DFT results

[r2SCAN] Sr3BP3 (space group P63/m): volume per atom = 27.3 Å³ per atom
[r2SCAN] AcPtSn (space group P-62m): volume per atom = 25.8 Å³ per atom
[r²SCAN+rVV10] rhombohedral I1 In1 La1 (space group R-3m, #166): volume per atom = 36.5 Å³ per atom
[PBEsol] BaHgO2 (space group R-3m): volume per atom = 23.4 Å³ per atom; vs experiment: BaHgO2 (P6322): volume 20.59 Å³/atom (diffraction)
[PBEsol] sphalerite (zinc(II) sulfide), ε_biax = -1.5% in the (001) plane: volume per atom = 18.9 Å³ per atom; vs experiment: unstrained ZnS (F-43m): volume 19.09 Å³/atom (diffraction)
[r2SCAN] Mn2SnSeS3 (space group Amm2): volume per atom = 20.7 Å³ per atom
[PBE] orthorhombic Ag1 Pt1 W2 (space group Pmm2, #25): volume per atom = 16.0 Å³ per atom
[Tersoff (force field)] Ge2Si (space group I41/amd), +2% biaxial strain in the (001) plane: volume per atom = 22.2 Å³ per atom
[LDA] trigonal In3 Pd2 (space group P-3m1, #164): volume per atom = 19.0 Å³ per atom
[r²SCAN+rVV10] monoclinic Ge1 Mn1 Ni4 (space group C2/m, #12): volume per atom = 11.2 Å³ per atom
[r2SCAN] cubic Li1 O4 Sc3 (space group Pm-3m, #221): volume per atom = 10.4 Å³ per atom
[PBEsol] cubic Hf1 Pt1 Si1 (space group F-43m, #216), ε_biax = -0.75% in the (111) plane: volume per atom = 18.3 Å³ per atom; vs experiment: unstrained Hf1 Pt1 Si1 (Pnma): volume 15.91 Å³/atom (diffraction)
[r²SCAN+D4] orthorhombic H1 I1 O1 (space group Pnma, #62): volume per atom = 21.5 Å³ per atom
[r2SCAN] cubic cobalt monoaluminide (space group P213, #198): volume per atom = 11.8 Å³ per atom
[PBEsol] HfTiC (space group R3m): volume per atom = 14.4 Å³ per atom
[r2SCAN] rhombohedral Cd1 K2 O6 Te2 (space group R-3m, #166): volume per atom = 17.9 Å³ per atom
[r2SCAN] SrB2O4 (space group Pbcn): volume per atom = 12.3 Å³ per atom; vs experiment: volume 12.26 Å³/atom (293 K, diffraction)
[r2SCAN] tetragonal Cs3 O4 Pa1 (space group P4/mmm, #123): volume per atom = 24.9 Å³ per atom
[PBE] tetragonal La1 Pt2 Si2 (space group I4/mmm, #139): volume per atom = 18.5 Å³ per atom
[r2SCAN] rhombohedral Au3 Na1 Te2 (space group R-3m, #166): volume per atom = 32.2 Å³ per atom
[r2SCAN] trigonal Cu1 Ir1 Pt1 Ru1 (space group P3m1, #156): volume per atom = 13.9 Å³ per atom
[r2SCAN] hexagonal Re1 Te2 Zr6 (space group P-62m, #189): volume per atom = 21.9 Å³ per atom
[r2SCAN] trigonal HfTiCH2 (space group P3m1, #156): volume per atom = 9.3 Å³ per atom
[r2SCAN] calcite-type cadmium(II) carbonate: volume per atom = 11.6 Å³ per atom; vs experiment: volume 11.39 Å³/atom (diffraction)